SSeSnSr (Pmm2) | r2SCAN+rVV10 | field gradient Vzz (Sr): -1.23 ×10²¹ V/m² | field gradient's asymmetry (Sr): 0.20 | quadrupole coupling size (Sr): 9.10 MHz | highest NQR line (Sr): 1.51 MHz | field gradient Vzz (Sn): -1.79 ×10²¹ V/m² | field gradient's asymmetry (Sn): 0.00
RhB (P63/mmc), (11-23) surface | r²SCAN | work function: 4.90 eV
Rh5CoAl6 (Cmmm) | HSE06 | density of states within about 0.4 eV of the Fermi level: 0.218 states/eV per atom
Se6VW2 (Cm) | r2SCAN+D3(BJ) | density: 8.155 g/cm³ | mean distance to the nearest neighbour: 2.500 Å | lattice constant a: 12.88 Å | lattice constant b: 3.308 Å | lattice constant c: 9.965 Å | β of the conventional cell: 121.1 °
AlF4Rb (P4/mbm) | r²SCAN | electron Frohlich coupling: 4.50 | electron polaron binding: 208 meV | electron polaron mass: 1.5 m_e | mean longitudinal polar phonon: 43 meV
AgCoCu4 (C2/m), 2 + 2 superlattice | EAM (force field) | shear modulus (Hill average): 29.57 GPa | Young's modulus (Hill average): 82.27 GPa | Poisson's ratio (Hill average): 0.391 | longitudinal speed of sound in a polycrystal: 4.282 km/s | transverse speed of sound in a polycrystal: 1.811 km/s | elastic Debye temperature: 259.8 K
Cu2O2S2Sr2Zn (I4/mmm) | r2SCAN+D3(BJ)-ATM | volume: 15.5 Å³ per atom
FrEuMo2O8 (P-3m1) | HSE06 | sizes of the largest moments within atomic spheres (Eu): 5.88 μB
a-(Sc0.46Al0.33La0.21)2O3 | r2SCAN+rVV10 (remark: a learned potential made the glass; this method failed its lab check; its conductivities tend to be low) | Allen-Feldman thermal conductivity (600 K): 1.20 W/(m K)
ordered Ba0.5Ca0.5As (P-62m) | r2SCAN+rVV10 | electron density of states mass: 0.93 m_e | effective density of conduction states at 300 K: 2.3e+19 per cm³ | distance to the next conduction band: 0.30 eV | hole mass: 0.73 m_e | hole density of states mass: 1.1 m_e | effective density of valence states at 300 K: 3e+19 per cm³
FeMgPd6 (Cmmm) | vdW-DF2 | density of states within about 0.4 eV of the Fermi level: 0.937 states/eV per atom | spin polarisation near the Fermi level: -26.48 % | largest spin moment on one atom: 3.123 μB
Hf2CrSi2 (P4/mbm) | r²SCAN | volume: 16.4 Å³ per atom
hexagonal BN, +1% uniaxial strain along [11-20], other dimensions held | DD-RSH-CAM | calculated band gap: 6.54 eV [observed: unstrained BN (h-BN, P63/mmc): band gap 5.97 eV (approximate)]
Cd0.629Mg0.371Se (F-43m), random alloy | r2SCAN+rVV10 | mixing energy: 1.8 meV/atom | interaction parameter: 0.015 eV per shared site | density: 4.79 g/cm³ | volume above Vegard's law: -0.1 %
β-Mn-type Al2CMo3, C 1s core level, reference: graphite, in space group 194 | r²SCAN | binding energy from the Fermi level: 283.02 eV | binding energy shift: -1.38 eV | initial state part of the shift: -0.06 eV | screening part of the shift: -1.31 eV
Pt2Zn2Ga (P-3m1) | r²SCAN | width of hyperbolic range: 0.00 eV | mean interband ε2 from 800 to 2500 nm: 28
OsSi2 (C2/m) | r2SCAN+SOC (remark: The undoped crystal's own electrons and holes change the coefficient by 10 μV/K or more up to 10²⁰ per cm³ at 300 K, up to 10²⁰ at 600 K and up to 10²¹ at 900 K, and the second set's often at heavier doping and lower temperature too. Those values hang on the overlap, and on giving electrons and holes the same relaxation time. HSE06 gives these bands a gap of 0.24 eV) | undoped carriers of each sign (300 K): 1.8e+20 per cm³ | undoped carriers of each sign (600 K): 2.5e+20 per cm³ | undoped carriers of each sign (900 K): 3.4e+20 per cm³
alpha-B6O | vdW-DF-cx | isotropic shear modulus: 203 GPa | isotropic Young's modulus: 468 GPa | isotropic Poisson's ratio: 0.156 | elastic constant C11: 576 GPa | elastic constant C12: 126 GPa | elastic constant C13: 51.7 GPa [observed: shear modulus 204 GPa, Young's modulus 484 GPa (polycrystal, 99% dense, pulse-echo ultrasound)]
ordered Ba0.5Ca0.5Te (R-3m) | r2SCAN+rVV10 | rms displacement at 298 K (Ba, c): 0.113 Å | rms displacement at 298 K (Ba, perpendicular to c): 0.109 Å | rms displacement at 298 K (Ca, c): 0.111 Å | rms displacement at 298 K (Ca, perpendicular to c): 0.117 Å | rms displacement at 298 K (Te, c): 0.107 Å | rms displacement at 298 K (Te, perpendicular to c): 0.108 Å
InO3Si (P-31m), carbon on the oxygen site | r2SCAN with HSE06 band edges | emission width at 300 K (electron capture at charge 0): 0.65 eV
CdSb2 (Pa-3) | PET-MAD-S 1.6 (machine-learned potential) | elastic Debye temperature: 91.61 K
TiTaAl (P63/mmc), (10-10) surface, 7.9 Å film | LDA | work function: 3.73 eV
C2H18CoN2O12S2 (P-1) | r2SCAN+U+rVV10 shifted to the HSE06 gap | onset of direct absorption at 1 per μm: 6.04 eV | calculated onset above band gap: 1.00 eV | onset of direct absorption at 10 per μm: 7.09 eV | direct absorption at 589 nm: 0.00 per μm | efficiency of an ideal solar cell 0.5 μm thick by direct absorption: 0.0 %
ordered Mg0.75Cd0.25Te (P-43m), -1.5% uniaxial strain along [111], other dimensions held | r²SCAN | energy relative to the unstrained cell: 1.629 meV/atom | uniaxial stress, positive in tension: -0.973 GPa
CuF4K2 (Cmce) | r²SCAN | bulk modulus: 43 GPa [observed: CuF4K2 (tetragonal): bulk modulus 37.63 GPa (298 K, adiabatic, Hill average of single-crystal constants, Brillouin scattering)]
Pmn21 Ag3PSe4(110) with a Pnma iridium monosilicide (011) overlayer | r2SCAN+rVV10 (remark: this method failed a lab check: work of separation) | work of separation: 1.14 J/m²
C6H18Cl4MnN2 (P21/c) | r2SCAN+rVV10 | hole density of states mass: 9.5 m_e | effective density of valence states at 300 K: 7.4e+20 per cm³ | distance to the next valence band of its spin: 0.29 eV
NbRh (P2/m), at 3 GPa | PBEsol (remark: without LO-TO splitting) | top optical phonon: 221 cm⁻¹
Br6Na2Ta (Fm-3m) | PBEsol | volume: 29.3 Å³ per atom
O3Sr2Zn (Pnma), interstitial oxygen | r2SCAN with HSE06 band edges (remark: further charges may be stable) | emission width at 300 K (hole capture at charge -2): 0.59 eV
Al2O7Ti2 (C2/c) | TM | volume: 11.8 Å³ per atom
SbSeY2 (R-3m) | r²SCAN | energy of formation: -1.71 eV per atom